DFT results

β-InSe in P63/mmc (started as P63/mmc) was studied in PBEsol+D3(BJ), where its calculated smallest direct gap equals 0.378 eV. When it is measured, the band gap is 1.34 eV (as the energy of the lowest free exciton, at 17 K, by optical absorption, on a single crystal).
Within DFT-HSE06, KH3PO3F in P21/c is found to have a calculated least direct gap of 8.49 eV and a calculated band gap with spin-orbit coupling of 8.49 eV.
Within TM, intermetallic MoRh2 in I4/mmm is found to have a density of states within about 0.2 eV of the Fermi level of 0.827 states/eV per atom and a mean Fermi velocity of 5.195 10⁵ m/s.
Rb3Pb2US6 (rubidium lead uranium sulfide) in C2/m was studied in r2SCAN+rVV10, where its energy above hull equals 0.0 meV/atom, its cohesive energy equals 4.11 eV/atom, its density equals 5.28 g/cm³ and its formation energy with spin-orbit coupling equals -1.307 eV/atom.
AgMg2AlTe4 in I-42m was studied in r2SCAN+rVV10, where its energy above hull equals 6 meV/atom, its cohesive energy equals 3.28 eV/atom, its density equals 4.53 g/cm³ and its formation energy with spin-orbit coupling equals -0.698 eV/atom.
MgAsS3 in C2/m was studied in DFT-HSE06, where its calculated least direct gap equals 3.21 eV and its calculated band gap with spin-orbit coupling equals 3.17 eV.
InF4 (indium fluoride) in C2/m was studied in r2SCAN+rVV10, where its hole mass (along a) equals 30 m_e.
Within DFT-r2SCAN, intermetallic Hf2RhCu in P4/mmm is found to have a states at the Fermi level per eV per atom of its element (Hf 5d) of 0.96, a states at the Fermi level per eV per atom of its element (Rh 4d) of 0.39 and a states at the Fermi level per eV per atom of its element (Cu 3d) of 0.19.